Calculated properties

compound & space group & case & theory & volume [A^3/atom] & lab value \\
\hline
SrLaCuRuO6 & Pc, No. 7 & - & r2SCAN+U & 12 & - \\
NiAs-type titanium(II) telluride & - & - & optB86b-vdW & 21 & volume = 20.34 Å³/atom (diffraction) \\
Ba2CoAuN & P4/mmm, No. 123 & at 3 GPa & LDA & 21 & - \\
pre-perovskite PbTiO3 & I4/m & -3.6% uniaxial strain along [001] & r²SCAN & 15 & unstrained PbTiO3 (I4/m): volume = 14.65 Å³/atom (293 K, diffraction) \\
BaMnPuO6 & P-31c & - & r2SCAN+U & 16 & - \\
Pa2Ru3Si & R-3m & - & r²SCAN & 17 & - \\
potarite (PdHg) & P4/mmm, No. 123 & - & GGA-PBEsol & 17 & volume = 16.95 Å³/atom (diffraction) \\
CuCd2GaSe4 & I-4, No. 82 & -3.6% biaxial strain in the (110) plane & GGA-PBEsol & 24 & - \\
Y2ZnGeO6 & Fddd & - & r²SCAN & 12 & - \\
ordered Hf2In0.5Al0.5C & P-3m1, No. 164 & - & r²SCAN & 17 & - \\
CsIn5S8 & C2/m & - & MACE-MPA-0 (machine-learned potential) & 25 & - \\
CoGeS4 & P2/m, No. 10 & - & r2SCAN+rVV10 & 17 & - \\